DFT results

Compound, Symmetry, Case, observed, Functional, Result
orthorhombic Ba2MgAsP, Cmc21, holes, -, HSE06 + SOC, peak thermoelectric power factor per relaxation time at 300 K 4.2 ×10¹⁰ W/(m K² s); peak thermoelectric power factor per relaxation time at 600 K 12 ×10¹⁰ W/(m K² s); peak thermoelectric power factor per relaxation time at 900 K 19 ×10¹⁰ W/(m K² s)
tetragonal Ga5As4Sb(100), I-4m2, 6.1 Å film, -, HISS, surface electron affinity (EA) 4.6 eV
InGaAlP2As, Cm, -, -, r2SCAN meta-GGA, directional harmonic mean hole mass ⟨1/mh*⟩⁻¹ 0.221 mₑ; maximum phonon frequency at Γ (simulation cell) 428.1 1/cm; ΔH_mix relative to Ga2AlP2As (Cm) and In2AlP2As (Cm) 9.700 meV/atom
cubic InAl3As4, P-43m, "vacancy on the In sublattice (VIn), in the growth that favours it most", -, r2SCAN with HSE06 band edges, charge-state 0 formation energy (EF at the VB maximum) 3.26 eV
BaCa2Br6, P-31m, +1.2% uniaxial strain along [0001], -, HSE06 hybrid DFT, theoretical electronic band gap 5.9 eV
orthorhombic TiNiSi, Pnma, (210) surface, -, r2SCAN meta-GGA, meta-GGA (r2SCAN) adsorption energy for *H -1.00 eV; r²SCAN adsorption energy of OH -1.12 eV; difference in adsorption energy (H minus OH) at the r2SCAN level 0.12 eV
tetragonal UAsTe, P4/nmm, +3% biaxial strain in the (001) plane, unstrained UAsTe (I4/mmm): saturation moment per atom 0.43 μB (magnetization), HSE06 hybrid DFT, total magnetic moment per atom 0.7 μ_B/atom
beta-K2CO3, -, "Ag at the K position (AgK), site 4e at 0 0.33 0.25", -, r2SCAN with HSE06 band edges, 0–0 transition energy for hole capture starting from charge state -2 4.08 eV; Franck–Condon shift for hole capture at charge -2 1.17 eV; average phonon energy for hole capture in charge state -2 34 meV; lower-bound estimate of the Huang–Rhys parameter S for hole trapping in charge state -2 34.8; classical hole capture barrier from the configuration coordinate diagram (initial charge -2) 1.82 eV; emission maximum assuming radiative hole capture by a center of charge -2 2.91 eV
SrAg5, P6/mmm, compare: elements, -, DFT (PBEsol), Eg (PBEsol) 0.00 eV
monoclinic PdSbSe4, C2/m, -, -, r2SCAN+rVV10, real part of the dielectric function at 633 nm 12; imaginary dielectric function ε2(633 nm) 16
orthorhombic Lu2ReC2, Pnma, -, -, r2SCAN meta-GGA, Lu 5d electron count per atom (filled states) 2.1; Lu 4f electron count per atom (filled states) 14; occupied Lu 4f band center relative to the Fermi level -4.30 eV; Re 5d electron count per atom (filled states) 5.6; occupied Re 5d band center relative to the Fermi level -3.35 eV; C 2p electron count per atom (filled states) 3.3
orthorhombic Sc4As3S, Cmmm, -1% biaxial strain in the (001) plane, -, HISS, theoretical electronic band gap 0.0 eV